hexagonal Y₂ZnIn₃ (space group No. 194) | r2SCAN | formation energy relative to the convex hull 50 meV per atom | E_coh 3.36 eV/atom | electronic DOS g(EF) 0.43 per eV per atom | bare electronic specific heat coefficient γ 6.06 mJ/(mol K²) | theoretical density 6.77 g/cm^3
HfZrRuN3 (space group P3m1) | PBEsol+DMFT | linear specific heat coefficient γ 4.950 mJ/(mol K²)
c-TiS₂ | PET-OMAD-S (machine-learned potential) | lowest ω_opt(Γ) (< 0 if imaginary) 99.60 cm⁻¹ | mean coefficient of linear thermal expansion at T = 300 K 18.11 ppm/K | overall Grueneisen parameter (T = 300 K) 1.329 | isobaric heat capacity at 300 K 68.64 J/(mol K) | S_298.15 79.68 J/(mol K); vs expt.: TiS2 (C6, P-3m1): linear thermal expansion coefficient 19.4 10⁻⁶/K (along c, 298 K, Ti1+xS2, x near 0); TiS2 (P-3m1): heat capacity 67.9 J/(mol K) (298.15 K), standard entropy 78.21 J/(mol K) (298.15 K)
Sr4Zn6F19 (space group I23) | r2SCAN | formation energy relative to the convex hull 84 meV per atom | E_coh 4.27 eV/atom | electronic DOS g(EF) 0.07 per eV per atom | bare electronic specific heat coefficient γ 4.6 mJ/(mol K²) | theoretical density 4.85 g/cm^3
tetragonal CaCo₂P₂(100) (space group No. 129), 3.8 Å film | PBEsol+DMFT | linear specific heat coefficient γ 20.830 mJ/(mol K²)
tetragonal LiMnVF₆ (space group No. 102) | r²SCAN+U | heat capacity at constant volume (50 K) 30.6 J/(mol K) | heat capacity at constant volume (100 K) 88.2 J/(mol K) | heat capacity at constant volume (200 K) 159.3 J/(mol K) | heat capacity at constant volume (298 K) 189.0 J/(mol K) | heat capacity at constant volume (600 K) 214.2 J/(mol K) | heat capacity at constant volume (1000 K) 220.5 J/(mol K)
tetragonal K₂Sc₂Sb₂O (space group No. 139) | r²SCAN+rVV10 | formation energy relative to the convex hull 13 meV per atom | E_coh 4.25 eV/atom | electronic DOS g(EF) 0.016 per eV per atom | bare electronic specific heat coefficient γ 0.28 mJ/(mol K²) | theoretical density 3.95 g/cm^3 | SOC-corrected formation energy -1.575 eV/atom
CeMnO4 (space group I-4m2) | r²SCAN+U | formation energy relative to the convex hull 312 meV per atom | electronic DOS g(EF) 0.05 per eV per atom | bare electronic specific heat coefficient γ 0.78 mJ/(mol K²) | theoretical density 5.08 g/cm^3
Y2PdSn (space group P21/m) | r2SCAN | formation energy relative to the convex hull 17 meV per atom | E_coh 4.80 eV/atom | electronic DOS g(EF) 0.24 per eV per atom | bare electronic specific heat coefficient γ 2.28 mJ/(mol K²) | theoretical density 6.61 g/cm^3 | SOC-corrected formation energy -0.904 eV/atom
monoclinic BaSbCl (space group No. 11) | r²SCAN+rVV10 | formation energy relative to the convex hull 0.0 meV per atom | E_coh 4.09 eV/atom | electronic DOS g(EF) 0.006 per eV per atom | bare electronic specific heat coefficient γ 0.039 mJ/(mol K²) | theoretical density 5.16 g/cm^3 | SOC-corrected formation energy -1.977 eV/atom
orthorhombic ordered CaPdGa₀.₅Al₀.₅ (space group No. 72) | r2SCAN | formation energy relative to the convex hull 82 meV per atom | E_coh 3.83 eV/atom | electronic DOS g(EF) 0.53 per eV per atom | bare electronic specific heat coefficient γ 3.72 mJ/(mol K²) | theoretical density 5.04 g/cm^3
α-Cu₃V₂O₈ | r2SCAN | heat capacity at constant volume (50 K) 43 J/(mol K) | heat capacity at constant volume (100 K) 108 J/(mol K) | heat capacity at constant volume (200 K) 194 J/(mol K) | heat capacity at constant volume (298 K) 240 J/(mol K) | heat capacity at constant volume (600 K) 296 J/(mol K) | heat capacity at constant volume (1000 K) 313 J/(mol K)
tetragonal ordered TiFeNiGa₀.₅Al₀.₅ (space group No. 115) | PBEsol+DMFT | linear specific heat coefficient γ 14.192 mJ/(mol K²)
B11 TiAu (space group No. 129), -3% biaxial strain in the (110) plane | PBEsol+DMFT | linear specific heat coefficient γ 2.838 mJ/(mol K²)
rhombohedral Nb₂IrCo (space group No. 166) | PBEsol+DMFT | linear specific heat coefficient γ 29.104 mJ/(mol K²)
CoNiPt2 (space group Pmmm), 3 + 3 superlattice | PBEsol+DMFT | linear specific heat coefficient γ 49.52 mJ/(mol K²)
monoclinic CoSn (space group No. 14), on the lattice of IrSn | PBEsol+DMFT | linear specific heat coefficient γ 2.590 mJ/(mol K²)
Mo₂GaC MAX phase (space group No. 194) | r2SCAN | heat capacity at constant volume (50 K) 18.4 J/(mol K) | heat capacity at constant volume (100 K) 47.6 J/(mol K) | heat capacity at constant volume (200 K) 72.8 J/(mol K) | heat capacity at constant volume (298 K) 84.0 J/(mol K) | heat capacity at constant volume (600 K) 94.8 J/(mol K) | heat capacity at constant volume (1000 K) 98.0 J/(mol K)
monoclinic ScBi₃Ru₂O₉ (space group No. 12), at 20 GPa | PBEsol+DMFT | linear specific heat coefficient γ 38.91 mJ/(mol K²)
orthorhombic AuTa₂S₄ (space group No. 44) | r2SCAN | formation energy relative to the convex hull 21 meV per atom | E_coh 5.46 eV/atom | electronic DOS g(EF) 0.46 per eV per atom | bare electronic specific heat coefficient γ 7.56 mJ/(mol K²) | theoretical density 7.65 g/cm^3 | SOC-corrected formation energy -0.998 eV/atom
monoclinic Ta₂ReSeS₅ (space group No. 8) | r²SCAN+rVV10 | formation energy relative to the convex hull 0.0 meV per atom | E_coh 5.79 eV/atom | electronic DOS g(EF) 0.36 per eV per atom | bare electronic specific heat coefficient γ 7.56 mJ/(mol K²) | theoretical density 7.60 g/cm^3 | SOC-corrected formation energy -1.031 eV/atom
orthorhombic ordered Ba₀.₅Sr₀.₅LaNiO₄ (space group No. 38) | PBEsol+DMFT | linear specific heat coefficient γ 10.647 mJ/(mol K²)
orthorhombic Mg₈RuSn₂ (space group No. 71) | r2SCAN | formation energy relative to the convex hull 64 meV per atom | E_coh 2.52 eV/atom | electronic DOS g(EF) 0.26 per eV per atom | bare electronic specific heat coefficient γ 6.6 mJ/(mol K²) | theoretical density 3.79 g/cm^3 | SOC-corrected formation energy -0.110 eV/atom
Mn3Co3Ga2 (space group Pmmm) | r²SCAN, harmonic, at constant volume | molar heat capacity at constant volume at 298 K (harmonic, r²SCAN) 184.8 J/(mol K)
calcite LuBO₃ (space group No. 167) | r2SCAN | mean coefficient of linear thermal expansion at T = 300 K 2.470 ppm/K | overall Grueneisen parameter (T = 300 K) 0.479 | isobaric heat capacity at 300 K 81.35 J/(mol K) | S_298.15 87.25 J/(mol K); vs expt.: linear thermal expansion coefficient -0.33 10⁻⁶/K (in the basal plane, 293 K, high-temperature powder XRD)
RuPt3 (space group P4/mmm), (110) surface, 3.9 Å film | PBEsol+DMFT (remark: doubtful: the k-mesh, or the interpolation on it, may be too coarse) | linear specific heat coefficient γ 9.692 mJ/(mol K²)
monoclinic YAu₃Zn₉ (space group No. 12) | r2SCAN | formation energy relative to the convex hull 61 meV per atom | E_coh 2.39 eV/atom | electronic DOS g(EF) 0.35 per eV per atom | bare electronic specific heat coefficient γ 10.9 mJ/(mol K²) | theoretical density 9.92 g/cm^3 | SOC-corrected formation energy -0.274 eV/atom
tetragonal Na₂Au (space group No. 140) | r2SCAN | formation energy relative to the convex hull 0.0 meV per atom | E_coh 2.14 eV/atom | electronic DOS g(EF) 0.29 per eV per atom | bare electronic specific heat coefficient γ 2.04 mJ/(mol K²) | theoretical density 5.40 g/cm^3 | SOC-corrected formation energy -0.279 eV/atom
monoclinic ordered Sn₀.₂Si₀.₈ (space group No. 12) | r2SCAN | lowest ω_opt(Γ) (< 0 if imaginary) 69.36 cm⁻¹ | mean coefficient of linear thermal expansion at T = 300 K 3.152 ppm/K | overall Grueneisen parameter (T = 300 K) 0.507 | isobaric heat capacity at 300 K 20.86 J/(mol K) | S_298.15 23.54 J/(mol K)
rhombohedral Sr₂IrSi (space group No. 160) | r²SCAN+rVV10 | formation energy relative to the convex hull 17 meV per atom | E_coh 4.66 eV/atom | electronic DOS g(EF) 0.81 per eV per atom | bare electronic specific heat coefficient γ 7.68 mJ/(mol K²) | theoretical density 5.30 g/cm^3 | SOC-corrected formation energy -0.578 eV/atom
rhombohedral HfTi₃C₃Si (space group No. 160) | PBEsol+DMFT | linear specific heat coefficient γ 6.168 mJ/(mol K²)
Ca3Pb (space group Pm-3m) | r2SCAN | formation energy relative to the convex hull 53 meV per atom | E_coh 2.75 eV/atom | electronic DOS g(EF) 0.07 per eV per atom | bare electronic specific heat coefficient γ 0.68 mJ/(mol K²) | theoretical density 4.25 g/cm^3 | SOC-corrected formation energy -0.488 eV/atom